{"formula": "Pd₇W", "sg": "I4/mmm", "xc": "PET-MAD-S 1.6 (machine-learned potential)", "remark": "without LO-TO splitting", "top zone-centre optical mode [1/cm]": 222}
{"formula": "Hf₈Pd", "sg": "I4/mmm", "case": "at 3 GPa", "xc": "DFT-PBEsol", "remark": "without LO-TO splitting", "top zone-centre optical mode [1/cm]": 151}
{"formula": "Al₂O₇Si₂", "sg": "Fd3̄m", "case": "on the lattice of Sc2Si2O7", "xc": "DFT-PBEsol", "remark": "without LO-TO splitting", "top zone-centre optical mode [1/cm]": 859}
{"formula": "O₁₅Pb₅Ti₂Zr₃", "sg": "R3m", "xc": "DFT-r2SCAN", "remark": "has imaginary modes; without LO-TO splitting", "top zone-centre optical mode [1/cm]": 820}
{"formula": "PtWZr₆", "sg": "I4/mmm", "case": "-0.8% uniaxial strain along [110]", "xc": "PET-MAD-S 1.6 (machine-learned potential)", "remark": "without LO-TO splitting", "top zone-centre optical mode [1/cm]": 192}
{"formula": "infinite-layer CuO₂Sr", "sg": "P4/mmm", "case": "+1.5% uniaxial strain along [100]", "xc": "HSEsol", "remark": "without LO-TO splitting", "top zone-centre optical mode [1/cm]": 557, "experiment": "unstrained CuO2Sr (Cmcm): highest zone-centre phonon = 580 cm⁻¹ (single crystal, polarized far-infrared reflectivity fit)"}
{"formula": "Mg₂O₆SrW", "sg": "C2/m", "xc": "DFT (LDA)", "remark": "without LO-TO splitting", "top zone-centre optical mode [1/cm]": 867}
{"formula": "BeHgS₂", "sg": "Cm", "xc": "DFT-PBEsol", "remark": "without LO-TO splitting", "top zone-centre optical mode [1/cm]": 555}
{"formula": "Br₆PdTl₂", "sg": "Fm3̄m", "xc": "DFT-PBEsol", "remark": "without LO-TO splitting", "top zone-centre optical mode [1/cm]": 263}
{"formula": "CrIn₂O₆Sc", "sg": "R3", "xc": "r²SCAN+U", "remark": "without LO-TO splitting", "top zone-centre optical mode [1/cm]": 651}
{"formula": "Al₄As₃InN₂", "sg": "I4̄m2", "xc": "DFT-PBEsol", "remark": "without LO-TO splitting", "top zone-centre optical mode [1/cm]": 518}
{"formula": "hexagonal InNi₃", "case": "+4.5% biaxial strain in the (11-20) plane, other dimensions held", "xc": "DFT-r2SCAN", "remark": "without LO-TO splitting", "top zone-centre optical mode [1/cm]": 230}
{"formula": "BaNpO₄(OH)·H₂O", "sg": "P1̄", "xc": "DFT-r2SCAN", "remark": "without LO-TO splitting", "top zone-centre optical mode [1/cm]": 3610}
{"formula": "Mg₂O₇SrTi₂", "sg": "Imm2", "case": "-3% uniaxial strain along [100], other dimensions held", "xc": "DFT-r2SCAN", "remark": "without LO-TO splitting", "top zone-centre optical mode [1/cm]": 796}
{"formula": "cubic O₄SnW", "xc": "DFT-r2SCAN", "remark": "without LO-TO splitting", "top zone-centre optical mode [1/cm]": 972, "experiment": "highest zone-centre phonon = 955.8 cm⁻¹ (Raman and infrared spectroscopy)"}
{"formula": "In₄P₃Sb", "sg": "Amm2", "case": "+0.75% biaxial strain in the (100) plane", "xc": "DFT-PBEsol", "remark": "without LO-TO splitting", "top zone-centre optical mode [1/cm]": 300}